## Al3CaLaO7 [P2_1, No. 4]
PBEsol ΔSCF, scaled to measurement results
estimated energy of Ce³⁺'s lowest 4f-5d absorption: 3.31 eV

## Li4Sr2CaSi2N6 [Cm]
PBEsol ΔSCF, scaled to measurement results
estimated energy of Ce³⁺'s lowest 4f-5d absorption: 1.79 eV